{"compound": "Y2AsSe", "space_group": "P4/mmm", "method": "DFT-r2SCAN", "distance to the convex hull [meV/atom]": 10, "cohesive energy [eV/atom]": 5.38, "electronic DOS g(E_F) [per eV per atom]": 0.31, "bare Sommerfeld coefficient [mJ/(mol K²)]": 2.88, "ρ_calc [g/cm3]": 5.69}
{"compound": "Sc2Mn5B4", "space_group": "Fmmm", "method": "DFT-r2SCAN", "distance to the convex hull [meV/atom]": 169, "cohesive energy [eV/atom]": 4.77, "electronic DOS g(E_F) [per eV per atom]": 0.40, "bare Sommerfeld coefficient [mJ/(mol K²)]": 10.3, "ρ_calc [g/cm3]": 5.37}
{"compound": "La2Rh3Al9", "space_group": "Cmcm", "method": "DFT-r2SCAN", "distance to the convex hull [meV/atom]": 0.0, "cohesive energy [eV/atom]": 4.87, "electronic DOS g(E_F) [per eV per atom]": 0.39, "bare Sommerfeld coefficient [mJ/(mol K²)]": 13.0, "ρ_calc [g/cm3]": 5.62}
{"compound": "TiNi3-type ThPd3", "expt.": "formation enthalpy -0.8924 eV/atom (high-temperature direct synthesis calorimetry)", "method": "DFT-r2SCAN", "distance to the convex hull [meV/atom]": 0.0, "cohesive energy [eV/atom]": 5.51, "electronic DOS g(E_F) [per eV per atom]": 0.22, "bare Sommerfeld coefficient [mJ/(mol K²)]": 2.12, "ρ_calc [g/cm3]": 12.36, "E_form (SOC) [eV/atom]": -0.960}
{"compound": "HfTa2Nb", "space_group": "Immm", "method": "DFT-r2SCAN", "distance to the convex hull [meV/atom]": 74, "cohesive energy [eV/atom]": 7.11, "electronic DOS g(E_F) [per eV per atom]": 1.40, "bare Sommerfeld coefficient [mJ/(mol K²)]": 13.20, "ρ_calc [g/cm3]": 13.88, "E_form (SOC) [eV/atom]": 0.065}
{"compound": "Sc3Ni8Au", "space_group": "R3m", "method": "DFT-r2SCAN", "distance to the convex hull [meV/atom]": 0.0, "cohesive energy [eV/atom]": 4.85, "electronic DOS g(E_F) [per eV per atom]": 0.67, "bare Sommerfeld coefficient [mJ/(mol K²)]": 19.0, "ρ_calc [g/cm3]": 8.43, "E_form (SOC) [eV/atom]": -0.462}
{"compound": "Ca3LaGa4", "space_group": "P4/mmm", "method": "DFT-r2SCAN", "distance to the convex hull [meV/atom]": 79, "cohesive energy [eV/atom]": 3.21, "electronic DOS g(E_F) [per eV per atom]": 0.57, "bare Sommerfeld coefficient [mJ/(mol K²)]": 10.80, "ρ_calc [g/cm3]": 4.46}
{"compound": "Na3PtSb2", "space_group": "Immm", "method": "r²SCAN+rVV10", "distance to the convex hull [meV/atom]": 31, "cohesive energy [eV/atom]": 3.04, "electronic DOS g(E_F) [per eV per atom]": 0.26, "bare Sommerfeld coefficient [mJ/(mol K²)]": 3.72, "ρ_calc [g/cm3]": 5.67, "E_form (SOC) [eV/atom]": -0.513}
{"compound": "LaMg5Ga2", "space_group": "Immm", "method": "DFT-r2SCAN", "distance to the convex hull [meV/atom]": 29, "cohesive energy [eV/atom]": 2.57, "electronic DOS g(E_F) [per eV per atom]": 0.36, "bare Sommerfeld coefficient [mJ/(mol K²)]": 6.72, "ρ_calc [g/cm3]": 3.60}
{"compound": "Pt7BiSb2", "space_group": "I4/mmm", "method": "DFT-r2SCAN", "distance to the convex hull [meV/atom]": 65, "cohesive energy [eV/atom]": 4.92, "electronic DOS g(E_F) [per eV per atom]": 0.28, "bare Sommerfeld coefficient [mJ/(mol K²)]": 6.6, "ρ_calc [g/cm3]": 16.13, "E_form (SOC) [eV/atom]": -0.119}
{"compound": "Nb5Mo4Fe", "space_group": "P4/mmm", "method": "DFT-r2SCAN", "distance to the convex hull [meV/atom]": 33, "cohesive energy [eV/atom]": 6.01, "electronic DOS g(E_F) [per eV per atom]": 0.66, "bare Sommerfeld coefficient [mJ/(mol K²)]": 15.5, "ρ_calc [g/cm3]": 9.19}
{"compound": "FeRh18Zn10B8", "space_group": "P4/mbm", "method": "DFT-r2SCAN", "distance to the convex hull [meV/atom]": 20, "cohesive energy [eV/atom]": 4.96, "electronic DOS g(E_F) [per eV per atom]": 0.25, "bare Sommerfeld coefficient [mJ/(mol K²)]": 22.2, "ρ_calc [g/cm3]": 9.82}
{"compound": "ordered Ba0.5Ca0.5Mg3", "space_group": "Amm2", "method": "DFT-r2SCAN", "distance to the convex hull [meV/atom]": 118, "cohesive energy [eV/atom]": 1.78, "electronic DOS g(E_F) [per eV per atom]": 0.61, "bare Sommerfeld coefficient [mJ/(mol K²)]": 5.72, "ρ_calc [g/cm3]": 2.24}
{"compound": "Co3Ni13", "space_group": "Amm2", "method": "DFT-r2SCAN", "distance to the convex hull [meV/atom]": 38, "cohesive energy [eV/atom]": 4.64, "electronic DOS g(E_F) [per eV per atom]": 1.31, "bare Sommerfeld coefficient [mJ/(mol K²)]": 49.6, "ρ_calc [g/cm3]": 9.24}
{"compound": "Ti5Rh4Zn", "space_group": "P4/mmm", "method": "DFT-r2SCAN", "distance to the convex hull [meV/atom]": 75, "cohesive energy [eV/atom]": 5.33, "electronic DOS g(E_F) [per eV per atom]": 1.07, "bare Sommerfeld coefficient [mJ/(mol K²)]": 25.2, "ρ_calc [g/cm3]": 8.02}
{"compound": "Hf6GaSn2", "space_group": "P-62m", "method": "DFT-r2SCAN", "distance to the convex hull [meV/atom]": 0.0, "cohesive energy [eV/atom]": 5.72, "electronic DOS g(E_F) [per eV per atom]": 0.49, "bare Sommerfeld coefficient [mJ/(mol K²)]": 10.35, "ρ_calc [g/cm3]": 11.95, "E_form (SOC) [eV/atom]": -0.443}
{"compound": "Zr3Tc2Au", "space_group": "P4/mmm", "method": "DFT-r2SCAN", "distance to the convex hull [meV/atom]": 0.0, "cohesive energy [eV/atom]": 6.03, "electronic DOS g(E_F) [per eV per atom]": 0.66, "bare Sommerfeld coefficient [mJ/(mol K²)]": 9.30, "ρ_calc [g/cm3]": 10, "E_form (SOC) [eV/atom]": -0.535}
{"compound": "Y4Rh3Zn", "space_group": "Pmmm", "method": "DFT-r2SCAN", "distance to the convex hull [meV/atom]": 18, "cohesive energy [eV/atom]": 5.03, "electronic DOS g(E_F) [per eV per atom]": 0.47, "bare Sommerfeld coefficient [mJ/(mol K²)]": 8.88, "ρ_calc [g/cm3]": 7.39}
{"compound": "Sr4Ce3PaN8", "space_group": "R-3m", "method": "DFT-r2SCAN", "distance to the convex hull [meV/atom]": 2, "cohesive energy [eV/atom]": 5.46, "electronic DOS g(E_F) [per eV per atom]": 0.56, "bare Sommerfeld coefficient [mJ/(mol K²)]": 21.3, "ρ_calc [g/cm3]": 6.72, "E_form (SOC) [eV/atom]": -1.480}
{"compound": "Sc3Ru2Pd", "space_group": "P4/mmm", "method": "DFT-r2SCAN", "distance to the convex hull [meV/atom]": 0.0, "cohesive energy [eV/atom]": 5.56, "electronic DOS g(E_F) [per eV per atom]": 0.41, "bare Sommerfeld coefficient [mJ/(mol K²)]": 5.82, "ρ_calc [g/cm3]": 7.33}
{"compound": "CoIrZn", "space_group": "I4mm", "method": "DFT-r2SCAN", "distance to the convex hull [meV/atom]": 101, "cohesive energy [eV/atom]": 4.50, "electronic DOS g(E_F) [per eV per atom]": 0.39, "bare Sommerfeld coefficient [mJ/(mol K²)]": 2.73, "ρ_calc [g/cm3]": 13.67, "E_form (SOC) [eV/atom]": -0.057}
{"compound": "TaIr", "space_group": "P2_1/m", "method": "DFT-r2SCAN", "distance to the convex hull [meV/atom]": 1, "cohesive energy [eV/atom]": 8.19, "electronic DOS g(E_F) [per eV per atom]": 0.57, "bare Sommerfeld coefficient [mJ/(mol K²)]": 2.66, "ρ_calc [g/cm3]": 19.29, "E_form (SOC) [eV/atom]": -0.660}
{"compound": "Ti2SiSb3", "space_group": "P-4m2", "method": "DFT-r2SCAN", "distance to the convex hull [meV/atom]": 84, "cohesive energy [eV/atom]": 4.00, "electronic DOS g(E_F) [per eV per atom]": 0.35, "bare Sommerfeld coefficient [mJ/(mol K²)]": 5.04, "ρ_calc [g/cm3]": 6.82, "E_form (SOC) [eV/atom]": -0.388}
{"compound": "LaYFe2Si4", "space_group": "Pm", "method": "DFT-r2SCAN", "distance to the convex hull [meV/atom]": 37, "cohesive energy [eV/atom]": 5.10, "electronic DOS g(E_F) [per eV per atom]": 0.39, "bare Sommerfeld coefficient [mJ/(mol K²)]": 7.36, "ρ_calc [g/cm3]": 5.39}
{"compound": "ZnGa15", "space_group": "P-6m2", "method": "DFT-r2SCAN", "distance to the convex hull [meV/atom]": 164, "cohesive energy [eV/atom]": 2.59, "electronic DOS g(E_F) [per eV per atom]": 0.38, "bare Sommerfeld coefficient [mJ/(mol K²)]": 14.2, "ρ_calc [g/cm3]": 6.24}
{"compound": "Ra3TiNb2O9", "space_group": "C2/m", "method": "r²SCAN+U", "distance to the convex hull [meV/atom]": 0.0, "electronic DOS g(E_F) [per eV per atom]": 0.23, "bare Sommerfeld coefficient [mJ/(mol K²)]": 8.1, "ρ_calc [g/cm3]": 8.27, "E_form (SOC) [eV/atom]": -3.178}
{"compound": "CrTa4Se4", "space_group": "Pbam", "method": "r²SCAN+rVV10", "distance to the convex hull [meV/atom]": 37, "cohesive energy [eV/atom]": 5.99, "electronic DOS g(E_F) [per eV per atom]": 0.17, "bare Sommerfeld coefficient [mJ/(mol K²)]": 3.51, "ρ_calc [g/cm3]": 8.99, "E_form (SOC) [eV/atom]": -0.666}
{"compound": "Sc3Cu2Ga", "space_group": "P4/mmm", "method": "DFT-r2SCAN", "distance to the convex hull [meV/atom]": 13, "cohesive energy [eV/atom]": 4.19, "electronic DOS g(E_F) [per eV per atom]": 0.62, "bare Sommerfeld coefficient [mJ/(mol K²)]": 8.82, "ρ_calc [g/cm3]": 5.23}
{"compound": "CaLaAu", "space_group": "P-62m", "method": "DFT-r2SCAN", "distance to the convex hull [meV/atom]": 71, "cohesive energy [eV/atom]": 3.71, "electronic DOS g(E_F) [per eV per atom]": 1.04, "bare Sommerfeld coefficient [mJ/(mol K²)]": 7.35, "ρ_calc [g/cm3]": 7.07, "E_form (SOC) [eV/atom]": -0.595}
{"compound": "Y4Fe2InGe4", "space_group": "C2/m", "method": "DFT-r2SCAN", "distance to the convex hull [meV/atom]": 11, "cohesive energy [eV/atom]": 4.69, "electronic DOS g(E_F) [per eV per atom]": 0.38, "bare Sommerfeld coefficient [mJ/(mol K²)]": 9.9, "ρ_calc [g/cm3]": 6.45}
{"compound": "Pd4CuAu", "space_group": "P4/mmm", "method": "DFT-r2SCAN", "distance to the convex hull [meV/atom]": 13, "cohesive energy [eV/atom]": 4.02, "electronic DOS g(E_F) [per eV per atom]": 1.06, "bare Sommerfeld coefficient [mJ/(mol K²)]": 15.06, "ρ_calc [g/cm3]": 12.84, "E_form (SOC) [eV/atom]": -0.070}
{"compound": "MnNi5Se", "space_group": "P4/mmm", "method": "DFT-r2SCAN", "distance to the convex hull [meV/atom]": 147, "cohesive energy [eV/atom]": 4.27, "electronic DOS g(E_F) [per eV per atom]": 0.45, "bare Sommerfeld coefficient [mJ/(mol K²)]": 7.35, "ρ_calc [g/cm3]": 8.22}